Task: estimate the PBEsol result for zinc-blende BeSe (F-43m) (at 12 GPa) (remark: without LO-TO splitting).
Answer: maximum zone-center phonon frequency (no LO-TO splitting) 599 1/cm
In the lab, BeSe (F-43m) shows a highest zone-centre phonon of 501 cm⁻¹ (film, Raman scattering).